- Rh4Cr3 (space group I4/mmm): DFT-HSE06 calculated band gap 0.00 eV
- K3CaAs2O8 (space group C2/m): DFT-HSE06 calculated Eg (direct) 2.81 eV
- Ag2Ba2SbP (space group P-6m2): r²SCAN+rVV10 G 31.5 GPa, modulus of elasticity 78.3 GPa, Poisson's ratio 0.25, volumetric mass density 6.24 g/cc, hydrostatic bulk modulus 49.1 GPa, elastic anisotropy index Aᵁ 0.21
- CrMnBi2O6 (space group P1): r²SCAN+U density-of-states mass of conduction electrons 1.1 mₑ, effective conduction band density of states (300 K) 2.8e+19 cm⁻³, ΔE to next CB (same spin) 1.67 eV, ΔE from CBM to opposite-spin CBM 1.51 eV, hole mass 2.5 mₑ, hole DOS effective mass 3.9 mₑ
- Ta3LaO9 (space group Pnma), conduction electrons: r²SCAN+SOC peak relaxation-time-normalized power factor at room temperature 21 ×10¹⁰ W/(m K² s), peak relaxation-time-normalized power factor at 600 K 34 ×10¹⁰ W/(m K² s), peak relaxation-time-normalized power factor at 900 K 46 ×10¹⁰ W/(m K² s)
- Cd3Ni2Sc2 (space group Cmmm): DFT-r2SCAN product λ⟨ω²⟩ of EPC constant and mean square phonon frequency in r2SCAN, with any SOC correction 107 meV², logarithmic moment ω_log of the Eliashberg spectral function at the r2SCAN level, after any spin-orbit correction 12.1 meV, thermodynamic critical magnetic field at 0 K 0 mT
- P63/mmc Zn(0001) on Pmc21 AlGaN2(110) [wurtzite (10-10)], fit 3: r²SCAN+rVV10 with HSE06 band edges (remark: this method failed a lab check: a barrier's change between two metals on one substrate) electron barrier height 1.94 eV, hole barrier height 2.45 eV
- hexagonal La2O3 (space group P-3m1), vacancy of O next to a vacancy of O: PBE0 (4−/3−) thermodynamic transition level above the valence band edge 5.45 eV
- CdI2-type SiS2: r²SCAN+rVV10 volume 18.2 Å3/atom; vs experimental value: SiS2 (I-42d): volume = 21.34 Å³/atom (diffraction)
- Sc2AgIn (space group P4/mmm): DFT-r2SCAN interband ε2 at 0.5 eV 27, interband ε2 at 0.75 eV 23, interband ε2 at 1 eV 20, interband ε2 at 1.25 eV 28, interband ε2 at 1.5 eV 23, interband ε2 at 2 eV 15
- CuNa2P (space group Cmcm): DFT-HSE06 clamped-ion dielectric permittivity ε(∞) 7.44, index of refraction (n) 2.73, linear birefringence 0.702, reflectivity below the band gap 0.215, clamped-ion polarisability 12.6 Å³ per formula unit
- Cu10NiCo (space group C2/m): mBEEF density of states N(E) averaged over approximately EF ± 0.4 eV 0.393 states/eV per atom, spin polarization P close to the Fermi level -9.07 %, largest on-site spin moment 1.876 μ_B
- NiCo6Ru (space group P4/mmm): DFT-PBEsol magnetization M 1.03 μ_B/atom
- CuAsTeSe (space group R3m): r²SCAN+rVV10 shifted to the HSE06 gap calculated E_onset − Eg 0.27 eV, photon energy at which the direct absorption coefficient reaches 10 μm⁻¹ 1.07 eV, optical absorption coefficient for vertical transitions at a wavelength of 589 nm 52 per μm, ideal PCE at 0.5 μm absorber thickness (direct transitions only) 16.0 %
- RuMnHf2 (space group P4/mmm): DFT-r2SCAN maximum ρλ over the transport axes 22.4 ×10⁻¹⁶ Ω m²
- SnSi9 (space group C2/m): DFT-r2SCAN magnetization M 0.00 μ_B/atom
- Sn2Ni4La3 (space group C2/m): DFT-r2SCAN first-neighbor distance r(Ni–Ni) 2.48 Å, NN Ni–Sn separation 2.57 Å, NN La–Ni separation 2.75 Å
- WYB4 (space group Pbam): DFT-r2SCAN formation enthalpy -0.64 eV atom⁻¹
- B20 PtAl (space group P213), Pt 4f7/2 core level: DFT-HSE06 (remark: The crystal has few states at the Fermi level, so the lifted electron may raise that level in the supercell, and the energy with it. In r2SCAN such crystals' lines lay up to 0.8 eV above those with the electron taken out) binding energy relative to the Fermi level 70.98 eV
- Au2Ti6ON (space group Fm-3m): DFT-r2SCAN real part of the dielectric constant at a wavelength of 633 nm 2.2, imaginary permittivity ε″ at 633 nm 22
- AlBN2 (space group Cm), +1% biaxial strain in the (010) plane: HSE06+BSE lowest direct exciton binding energy 0.599 eV, BSE refractive index at 589 nm 2.302
- Ta3Ca2Na2O10 (space group I4/mmm): DFT-r2SCAN C11 332 GPa, C12 56.5 GPa, C13 62.9 GPa, C33 195 GPa, C66 50.3 GPa
- Hg2TeO3 (space group Pma2), conduction electrons: r²SCAN+SOC maximum power factor per unit relaxation time (PF/τ) for Seebeck magnitudes ≥ 100 μV/K at room temperature 3.6 ×10¹⁰ W/(m K² s)
- Ta2CuO6 (space group P-1): DFT-r2SCAN Cu phonon band center 197 cm^-1, Ta phonon band center 187 cm^-1, O phonon band center 470 cm^-1